Values from experiment

compound	conventional cell volume (experimental)
Ba4Ge3S9Cl2 (P63, Z = 2, 293 K, diffraction)	1007 Å³, or 27.96 Å³ per atom
ErCo2B2 (I4/mmm, 10 atoms per cell)	115.1 Å³, or 11.51 Å³ per atom
SbF3 (Ama2, Z = 4, single crystal, single-crystal diffraction)	268.1 Å³, or 16.76 Å³ per atom
Ba13Si6Sn8As22 (I-42m, 98 atoms per cell, 296 K, diffraction)	2843 Å³, or 29.01 Å³ per atom
Pr2O2S (hexagonal, P-3m1, Z = 1)	93.34 Å³, or 18.67 Å³ per atom
Fe3P (tetragonal schreibersite-type, I-4, 32 atoms per cell, single crystal, 300 K, X-ray diffraction)	370.4 Å³, or 11.57 Å³ per atom
PbMoO4 (scheelite, I41/a, 24 atoms per cell, 300 K, powder x-ray diffraction)	356.1 Å³, or 14.84 Å³ per atom
Cu2O (cubic cuprite, Pn-3m, 6 atoms per cell, powder X-ray diffraction)	77.69 Å³, or 12.95 Å³ per atom
C12H25NO5 (P1, 43 atoms per cell, 120 K, diffraction)	355 Å³, or 8.26 Å³ per atom
Fe3C (Pnma, 16 atoms per cell, 220 K, diffraction)	154.9 Å³, or 9.68 Å³ per atom
CuGeO3 (Pmma, Z = 2, diffraction)	119.5 Å³, or 11.95 Å³ per atom
NaHoGeO4 (Pnma, 28 atoms per cell, diffraction)	387.9 Å³, or 13.85 Å³ per atom
MoO3 (P21/c, 32 atoms per cell, diffraction)	421.7 Å³, or 13.18 Å³ per atom
NdB6 (Pm-3m, 7 atoms per cell, polycrystal)	70.19 Å³, or 10.03 Å³ per atom
K2ZrHF7 (Pbca, Z = 8, 203 K, diffraction)	1303 Å³, or 14.81 Å³ per atom
PdSbSe (P213, Z = 4, single crystal, single-crystal X-ray diffraction)	252.2 Å³, or 21.02 Å³ per atom